Reported measurements

Ag5BiO4 (P21/c, 40 atoms per cell, diffraction) by measurement -> cell volume 655 Å³, or 16.38 Å³ per atom